Compound	Space group	System	Method	Computed bandgap [eV]	experimental value
magnesiochromite (magnesium chromite)	-	-	r2SCANh	4.20	MgCr2O4 (Fd-3m): band gap = 2.98 eV (nanostructure)
ordered Cd0.2Hg0.8Se0.4Te0.6	R3m	-	LAK	0.00	-
nickel tellurite (NiTeO3)	Pnma	-	r2SCAN+U	2.89	-
Ca2CoF7	Pnma	-	r2SCAN+U	2.77	-
Rb2UI4Br2	C2/m	-	DFT-HSE06	2.60	-
YCuSe2	R-3m	-	DD-RSH-CAM	3.25	-
MgIn2	Cm	(0 1 0)-oriented surface, 10.0 Å slab	HSEsol	0.00	-
WCo2Ni	I-4m2	(100) surface, 7.1 Å film	DFT (LDA)	0.00	-
NaHg2O2Cl	P6222	-	DFT-HSE06	3.40	-
InCmCl6	C2	-	DFT-HSE06	4.64	-
Sr6ZrSe8	Fm-3m	-	DFT-r2SCAN	2.28	-
Zr2CoRh	Cmmm	-	DFT-r2SCAN	0.00	-
Hf2Co2SnTe	P-4m2	-	DFT-HSE06	1.34	-
MgZn2O3	Immm	-	DFT-HSE06	3.55	MgZn2O3 (alloy, P63mc): band gap = 3.99 eV (film, optical transmission)
Mn5Si	Cmmm	-	WC	0.00	-
CoSbAsO6	P-31c	-	DFT-HSE06	3.54	-
orthorhombic tungsten telluride	-	-	LAK	0.00	WTe2 (1T' monolayer, Pmn21): band gap = 0.06 eV (monolayer, film, ARPES)
Ba3SnO	P63/mmc	-	HSEsol	0.42	-
C10H8N6O7	P-1	-	DFT-HSE06	2.71	-
Mn3Cu	Pm-3m	-	PBEsol+DMFT	0.00	-
LaSn2Ge2	P-3m1	on the lattice of LaGa2Ge2	DFT-HSE06	0.00	-
LiPd(IO3)4	P-1	-	DFT-HSE06	2.36	-
La4O3	I4/mmm	(001)-plane biaxial strain: +1%	optB88-vdW	0.00	-
Sc2HfSe4	C2/m	-	DFT-r2SCAN	0.00	-
orthorhombic cadmium orthostannate	-	uniaxially strained by +0.75% along [001]	DD-RSH-CAM	3.06	-
FeIr2Zn	P4/mmm	(001) biaxial strain, ε∥ = +3%, ε⊥ = 0	PBEsol+DMFT	0.00	-
P2Se3	P-3m1	on the lattice of As2Se3	HSE06+D3(BJ)	0.38	-
Mn4CoPdNi2	Cmmm	at 10 GPa	DFT-r2SCAN	0.00	-
CaGaF5	Immm	-	r2SCANh	8.01	-
MgCdZnO3	P63mc	-	r2SCAN-L	0.79	-
potassium ferrate(VI) (K2FeO4)	Pnma	-	r2SCAN+U	2.14	-
YTaN2	R-3m	-	DFT-r2SCAN	0.00	-